Calculated properties

TiTaO$_4$ (space group Cmc2$_1$); HSE; calculated band gap: 2.1 eV
In$_5$As$_3$S$_3$ (space group Pmm2); HSE; calculated band gap: 1.0 eV
LuRu$_2$Ga$_2$B (space group P4/mmm); GGA-PBEsol; calculated band gap: 0.0 eV
Tl$_2$TeI$_6$ (space group P2$_1$/c); HSE; calculated band gap: 2.4 eV; vs lab value: optical gap 1.47 eV (optical)
Sr(Bi$_x$Sb$_{1-x}$)$_2$O$_6$ (x = 0.25) (space group P$\bar{3}$1m), random solid solution; HSE; calculated band gap: 3.7 eV
Cs$_2$TeBr$_2$F$_4$ (space group I4/mmm); HSE; calculated band gap: 3.2 eV
GeSi$_2$ (space group I4$_1$/amd), under biaxial strain of +1.6% in the (001) plane; HSE; calculated band gap: 0.8 eV
InAlPAs (space group Pmm2); DFT-LDA; calculated band gap: 0.9 eV
8H-silicon carbide (space group P6$_3$mc), (0001) plane strained biaxially by +1%, remaining dimensions unchanged; PBEsol+D3; calculated band gap: 1.6 eV; vs lab value: unstrained SiC (8H, P63mc): band gap 2.86 eV (indirect, exciton gap)
Mo3ZrSe8 (space group P-3m1); HSE; calculated band gap: 0.0 eV
Ce$_2$HTe$_2$F (space group P$\bar{6}$m2); HSE; calculated band gap: 2.1 eV
magnesium cyanamide (space group R$\bar{3}$m); HSE; calculated band gap: 5.2 eV
Sr3Ag2Sb4 (space group C2/m); r2SCAN+rVV10; calculated band gap: 0.0 eV
Pb$_3$ZnSSe$_3$ (space group Amm2); HSE; calculated band gap: 1.0 eV
RbCdGaBr6 (space group P312); DFT-LDA; calculated band gap: 2.2 eV
TiWNi$_2$Al$_4$ (space group Pmm2); rev-vdW-DF2; calculated band gap: 0.0 eV
orthorhombic zinc germanium nitride; r²SCAN; calculated band gap: 2.2 eV; vs lab value: band gap 3.3 eV (orthorhombic)
ScHfTi$_2$O$_4$ (space group P2/m); HSEsol; calculated band gap: 0.0 eV
BAl4As4Sb (space group I-4m2), +4.5% shear strain between [100] and [001]; HSE; calculated band gap: 1.0 eV
SrYNi$_2$As$_2$ (space group P$\bar{3}$m1); r²SCAN; calculated band gap: 0.0 eV
CaIrRuSn$_2$ (space group I$\bar{4}$m2); HSE; calculated band gap: 0.0 eV
La$_4$Ni$_2$C$_5$ (space group Pmm2); r²SCAN; calculated band gap: 0.0 eV
CuInMo$_2$O$_8$ (space group C2/c); r²SCAN; calculated band gap: 0.5 eV
AgCuAl$_2$Se$_4$ (space group I$\bar{4}$2m); HSE; calculated band gap: 1.8 eV
Fe$_2$Rh$_6$Pd (space group C2/m); r²SCAN; calculated band gap: 0.0 eV
VBrCl3 (space group P21/m); HSE; calculated band gap: 1.9 eV
Ta3W3Au2 (space group R-3), 2 + 2 superlattice; HSE; calculated band gap: 0.0 eV
CuGaSeTe (space group R3m); HSE; calculated band gap: 0.0 eV; vs lab value: CuGaSeTe (I-42d): band gap 1.4 eV (film, optical transmittance and reflectance)
Sr2OSe (space group P21/c); HSE; calculated band gap: 4.2 eV
SrAl3CmO7 (space group Cmm2); HSE; calculated band gap: 5.4 eV
SiAs2Te4 (space group R-3m); HSE; calculated band gap: 0.0 eV
PdNi2Ge2Si (space group P4mm); HSE; calculated band gap: 0.0 eV